First-principles data

As measured, Zn2TiO4 (Fd-3m) has a refractive index of 2.17 (at 589 nm). B3LYP, of the electrons alone, at long wavelengths gives Zn2TiO4 (P4122) a birefringence Δn of 0.012 and a RI of 2.102.
DFT (r2SCAN) gives a neutral Mn-site vacancy (v(Mn)) in TaVMn (Cmcm, no. 63) (Mn-rich) an unrelaxed defect formation energy of 2.43 eV and a change in net magnetisation of 0.0 Bohr magnetons.
r2SCAN+U predicts that MgFeGe2O6 (C2/c, no. 15) has an average self-force constant of Mg of 153 N/m, an average self-force constant of Fe of 173 N/m, an average self-force constant of Ge of 567 N/m and an average self-force constant of O of 260 N/m.
r2SCAN+rVV10 gives C6H12N6O10Zn (P-1, no. 2) (remark: without LO-TO splitting) a highest Γ-point phonon frequency of 3640 cm⁻¹.
r2SCAN+rVV10 predicts that BaCrSe2 (P4/nmm, no. 129) has an average QTAIM atomic volume of Ba of 28.1 Å³, an average QTAIM atomic volume of Cr of 12.9 Å³ and an average QTAIM atomic volume of Se of 33.9 Å³.
DFT-PBEsol gives ZnCdHgAsI3 (Pm, no. 6) a heat of formation of -0.47 eV per atom.
In the lab, BaTiSi3O9 (P-6c2) shows a bulk modulus of 117.9 GPa (benitoite, low-pressure hexagonal, single crystal, single-crystal X-ray diffraction compression). MS2 predicts that BaTiSi3O9 (P-6c2) has a bulk modulus K of 118 GPa.
DFT (r2SCAN) predicts that Sr6MnN5 (P6_3/mcm, no. 193) has a mean phonon frequency ⟨ω⟩ for Sr atoms of 128 cm⁻¹, a mean phonon frequency ⟨ω⟩ for Mn atoms of 294 cm⁻¹ and a mean phonon frequency ⟨ω⟩ for N atoms of 357 cm⁻¹.